Calculated properties

When IrHfGe (P6_3mc, hexagonal) is calculated with DFT-r2SCAN, the cell length a is 4.249 Å and the c-axis length is 6.588 Å.
When Ir5Rh2Fe (I4/mmm, tetragonal) is calculated with DFT-r2SCAN, the ηQ(Fe) is 1.
We ran DFT-r2SCAN on Mg7Y4Si6 (C2/m, monoclinic) and found that its intraband plasma frequency is 2.35 eV, its rms Fermi velocity ⟨v_F²⟩^(1/2) is 3.41 ×10⁵ m/s, its ρ0 × λ is 33.4 ×10⁻¹⁶ Ω m², its lowest free-carrier plasma energy is 1.71 eV, its ωp,max is 3.01 eV and its figure of merit ρλ along the optimal transport axis is 22.6 ×10⁻¹⁶ Ω m².
When Be2RbF5 (C2, monoclinic) (under +3% shear between [010] and [100]) is calculated with DFT-r2SCAN, the static relative permittivity is 4.5.
When the rhombohedral RbIO3 (11-20)/orthorhombic Bi2S3 (100) heterojunction is calculated with r2SCAN+rVV10 with HSE06 band edges, the VBO (RbIO3 relative to Bi2S3) is -0.69 eV.
When Rh14FeMg (P4/mmm, tetragonal) is calculated with DFT-r2SCAN, the largest on-site spin moment (sphere-integrated) is 3.41 Bohr magnetons.
When In3PtNi2Mg3 (P-62m, hexagonal) is calculated with DFT-r2SCAN, the zz component of the Mg electric-field-gradient tensor in its principal axis system is -1.40 ×10²¹ V/m², the ηQ(Mg) is 0.31, the absolute value of eQV_zz/h at the magnesium nucleus is 6.72 MHz, the highest Mg NQR frequency is 1.98 MHz, the zz component of the Ni electric-field-gradient tensor in its principal axis system is 1.61 ×10²¹ V/m² and the ηQ(Ni) is 0.00.
We ran r2SCAN+U on Mn3Ag2Cl8 (R-3m, rhombohedral) and found that its in-plane electron effective mass m*ab is 0.41 m₀ and its me*[001] is 0.42 m₀.
We ran DFT-r2SCAN on Ni6GeAs (P4/mmm, tetragonal) and found that its CIE L* is 85, its redness (a*) is 1, its CIELAB yellow-blue coordinate b* is 9 and its chroma in the CIE L*a*b* colour space is 9.
We ran DFT-r2SCAN on Ca2NiZn2P3 (P63/mmc) and found that its cell volume per atom is 18.4 Å3/atom.
We ran DFT-r2SCAN on La3NiGa (C2/m) and found that its cell volume per atom is 26.2 Å3/atom.
When VLiN2 (I-42d, tetragonal) is calculated with DFT-PBEsol, the cell volume per atom is 11.1 Å3/atom.
We ran DFT-r2SCAN on TiZrLi4O6 (C2, monoclinic) and found that its absolute value of eQV_zz/h at the titanium nucleus is 2.86 MHz and its highest Ti NQR frequency is 0.607 MHz.
We ran DFT-r2SCAN on Rh4Fe3Mn (P4/mmm, tetragonal) and found that its total magnetic moment per atom is 2.29 μB per atom.
We ran DFT-r2SCAN on OsBa2RbO5 (Immm, orthorhombic) and found that its largest on-site spin moment (sphere-integrated) is 1.24 Bohr magnetons.
We ran DFT-r2SCAN on Ni13Gd4C4 (Cmmm, orthorhombic) and found that its Bader partial charge averaged over Gd sites is 1.55 e, its Bader partial charge averaged over Ni sites is -0.18 e and its Bader partial charge averaged over C sites is -0.98 e.
We ran WC on Ag8V (I4/mmm, tetragonal) (remark: doubtful: it includes the strain energy of another functional's geometry) and found that its E_f is 0.16 eV/atom.
When BiNaCs2Br6 (Fm-3m, cubic) is calculated with r2SCAN+rVV10, the E_f is -1.56 eV/atom.
We ran DFT-r2SCAN on the (112) surface of V5Ge2B (I4/mcm) and found that its work function φ is 4.27 eV.
We ran HISS on the (1 1 0) surface of YLiS2 (I4_1/amd, tetragonal) (9.5 Å thick layer) and found that its valence band maximum below the vacuum level is 5.68 eV.
We ran DFT-r2SCAN on AgCu2SnF8 (C2/m) and found that its total magnetic moment per atom is 0.08 μB per atom.
We ran DFT (LDA) on Pb3S2Te (C2/c, monoclinic) (remark: doubtful) and found that its hole effective mass (harmonic mean over directions) is 0.126 m₀.
We ran RS-DDH on aluminum-site bismuth in AgAlS₂ (P3m1) (1 in 9) and found that its calculated widest gap in the density of states around EF is 2.259 eV and its calculated HOMO-LUMO gap is 2.259 eV. As measured, undoped AgAlS2 (I-42d) has a band gap of 3.13 eV (single crystal, room-temperature gap).
We ran DFT-r2SCAN on AgNaXeO2 (P-1, triclinic) and found that its calculated density is 4.10 g/cm^3, its energy relative to competing phases is 52 meV atom⁻¹ and its cohesion energy is 2.54 eV/atom.
We ran DFT-PBEsol on the (120) surface of TiV11Ga3Si (Cm) and found that its surface energy is 2.48 J m-2.
When amorphous Al78Mg22 oxide is calculated with r2SCAN+rVV10 (remark: a learned potential made the glass), the mean Born charge of Al is 2.68 e, the mean Born charge of Mg is 2.03 e and the mean Born charge of O is -1.83 e.
When Sc2K3SbTe6 (C2/m, monoclinic) is calculated with r2SCAN+rVV10, the splitting of the top two valence bands is 0.19 eV.
We ran DFT-r2SCAN on Sn2Ni2ZrSc (R3m, rhombohedral) and found that its B0 is 116 GPa.
When hole transport in TbN (Fm-3m, cubic) is calculated with r2SCAN + spin-orbit coupling (remark: The undoped crystal's own electrons and holes change the coefficient by 10 μV/K or more up to 10¹⁹ per cm³ at 600 K and up to 10²⁰ at 900 K, and the second set's often at heavier doping and lower temperature too. Those values, of which some even have their sign reversed, hang on the gap, and on giving electrons and holes the same relaxation time. r2SCAN usually makes a gap too narrow. In the DFT code and without spin-orbit coupling, HSE06 gives these bands a gap of 0.79 eV), the highest power factor normalised by the relaxation time at 300 K with a Seebeck coefficient of magnitude no less than 100 microvolts per K is 8.7 ×10¹⁰ W/(m K² s).
When SeBr3 (Cm, monoclinic) is calculated with DFT (LDA), the calculated Eg^dir is 1.429 eV.
We ran DFT-r2SCAN on CoVB3 (Cmcm, orthorhombic) and found that its density of electronic states at εF is 0.34 per eV per atom.
We ran DFT-r2SCAN on Zn2SiO4 (R-3, rhombohedral) and found that its αV/3 at 300 K is 0.6 ppm/°C, its mean coefficient of linear thermal expansion from 300 to 1000 K is 2.0 ppm/°C, its fully quasi-harmonic thermal expansion coefficient at 300 K is 0.5 ppm/°C, its average Gruneisen parameter at 300 K is 0.10, its (∂P/∂T)_V at 300 K is 0.22 MPa/K and its zero-point lattice expansion ΔV/V is 0.62 % of volume. When Zn2SiO4 (R-3) is measured, the linear thermal expansion coefficient is 3.18 10⁻⁶/K (298 to 1273 K) and the Grüneisen parameter is 0.52 (willemite, high-temperature limit, thermal expansion).